Q: What does optB86b-vdW give for jadarite (NaLiHSiB3O8)?
A: The volume is 9.9 Å³/atom.
Experiment gives it a volume of 9.90 Å³/atom (298 K, diffraction).

Task: estimate the r2SCAN meta-GGA result for CuSnBi [F-43m] (at 4.5 GPa).
Answer: volume 22.9 Å³/atom

Q: What does AMSET (on r2SCAN's bands) give for Bi<sub>12</sub>O<sub>20</sub>Sn [I23, No. 197]?
A: The mobility of electrons in the photodiode is 15.2 cm²/(V s) and the mobility of holes in the photodiode is 8.5 cm²/(V s).

Q: What does r2SCAN meta-GGA give for AlGa<sub>2</sub>Hf<sub>2</sub>NiRu<sub>2</sub>Ti [Pm, No. 6]?
A: The density is 9.844 g/cm³, the mean distance to the nearest neighbour is 2.559 Å, the lattice constant a is 7.048 Å, the lattice constant b is 3.221 Å, the lattice constant c is 7.049 Å and the β of the conventional cell is 118.7 °.

Q: What does HSEsol give for the (110) surface of BiBrO<sub>2</sub>Sr [P2<sub>1</sub>/m, No. 11] (10.8-Å-thick slab)?
A: The calculated smallest direct gap is 4.306 eV.

Task: estimate the r2SCAN meta-GGA result for PaNp2S3 [C2/m].
Answer: sizes of spin moments (with spin-orbit coupling, Pa) 0.33 μB, sizes of spin moments (with spin-orbit coupling, Np) 3.41 μB and net spin moment (with spin-orbit coupling) 3.49 μB per formula unit

Q: What does r2SCAN meta-GGA give for the 193Ir Mössbauer spectrum of AuBa<sub>3</sub>Ir [P2<sub>1</sub>/m, No. 11]?
A: The isomer shift against Ir metal (Ir) is 2.39 mm/s.

Task: estimate the r2SCAN meta-GGA result for Lu4AsS3 [I4/mmm].
Answer: daylight through a 10 nm film 83 %, width of hyperbolic range 0.00 eV and mean interband ε2 from 800 to 2500 nm 3.5

Task: estimate the r2SCAN+SOC result for ClI<sub>5</sub>In<sub>2</sub>KY [P1, No. 1] (remark: doubtful: it includes the strain energy of another functional's geometry).
Answer: formation energy -1.42 eV/atom

Task: estimate the r2SCAN meta-GGA result for Ca3Hf3TaN8 [R-3m].
Answer: states at the Fermi level per eV per atom of its element (Ca 3d) 0.042, states at the Fermi level per eV per atom of its element (Hf 5d) 0.036, states at the Fermi level per eV per atom of its element (Ta 5d) 0.029 and states at the Fermi level per eV per atom of its element (N 2p) 0.37

Task: estimate the r2SCAN meta-GGA result for Fe<sub>3</sub>MnV<sub>6</sub> [R-3m, No. 166].
Answer: shear modulus 83 GPa and Young's modulus 207 GPa

Task: estimate the r2SCAN meta-GGA result for CdCs<sub>4</sub>Ge<sub>2</sub>O<sub>7</sub> [P-1, No. 2].
Answer: nearest neighbours (Ge–O) 1.72 Å, nearest neighbours (Cd–O) 2.22 Å and nearest neighbours (Cs–O) 2.97 Å

Task: estimate the r2SCAN meta-GGA result for CaNiPdSi<sub>2</sub> [I-4m2, No. 119].
Answer: lowest optical phonon at the zone centre (negative if imaginary) 137.1 cm⁻¹

Task: estimate the r2SCAN+rVV10 with HSE06 band edges result for Sb<sub>P</sub> in Cd<sub>2</sub>P<sub>3</sub>SbSn<sub>2</sub> [C2, No. 5] (4c position, (x, y, z) = (0.25, 0.27, 0.74), growth chemical potentials minimizing the defect's E<sub>form</sub>).
Answer: formation energy with Fermi level at valence band top (charge 0) 0.09 eV

Task: estimate the r2SCAN meta-GGA result for CoNiP<sub>2</sub>Ti<sub>4</sub> [Pm, No. 6].
Answer: magnetic moment 0.00 μB/atom

Task: estimate the r2SCAN meta-GGA result for LaRh<sub>9</sub>Y<sub>2</sub> [R-3m, No. 166].
Answer: width of hyperbolic range 0.00 eV and mean interband ε2 from 800 to 2500 nm 59

Task: estimate the r2SCAN meta-GGA result for CeRu4P12 [Im-3].
Answer: electrons per atom (filled shells, P 3p) 3.3 and band centre from the valence band top (filled shells, P 3p) -3.90 eV

Task: estimate the HSE06 hybrid DFT result for Sn7S3Se4 [R3m].
Answer: volume 26.0 Å³/atom

Q: What does r2SCAN + SOC give for K<sub>2</sub>Se<sub>2</sub> (potassium diselenide) [P-62m, No. 189] (remark: The undoped crystal's own electrons and holes change the coefficient by 10 μV/K or more up to 10¹⁹ per cm³ at 900 K, and the second set's often at heavier doping and lower temperature too. Those values, of which some even have their sign reversed, hang on the gap, and on giving electrons and holes the same relaxation time. r2SCAN usually makes a gap too narrow. HSE06 gives these bands a gap of 1.54 eV)?
A: The undoped Seebeck coefficient (a, 600 K) is 185 μV/K, the undoped Seebeck coefficient (a, 900 K) is 186 μV/K, the undoped Seebeck coefficient (c, 600 K) is -712 μV/K and the undoped Seebeck coefficient (c, 900 K) is -538 μV/K.

Task: estimate the HSE06 hybrid DFT result for the Sr<sub>Hf</sub>–Mg<sub>Hf</sub> complex in ferroelectric orthorhombic hafnium oxide.
Answer: binding energy (positive if they attract) (Mg_Hf(-2) + Sr_Hf(-2) → Mg_Hf–Sr_Hf(-4)) -0.56 eV

Q: What does r2SCAN meta-GGA give for La<sub>8</sub>Ru<sub>2</sub>Zn [C2/m, No. 12]?
A: The magnetisation is 0.051 T and the spin polarisation at Fermi level is -14 %.

Task: estimate the r2SCAN meta-GGA result for V3B4 [Immm].
Answer: reflectance (450 nm) 49 %, reflectance (550 nm) 54 %, reflectance (633 nm) 55 % and reflectance (650 nm) 54 %

Task: estimate the r2SCAN meta-GGA result for Vac<sub>O</sub><sup>0</sup> in cubic perovskite strontium titanate (μ_O at the O-rich limit).
Answer: unrelaxed formation energy 6.50 eV and change of net moment 0.0 μB

Task: estimate the r2SCAN meta-GGA result for GdCo3B2 [P6/mmm].
Answer: magnetic moment 0.00 μB/atom
Experiment gives it a saturation moment per atom of 1.07 μB.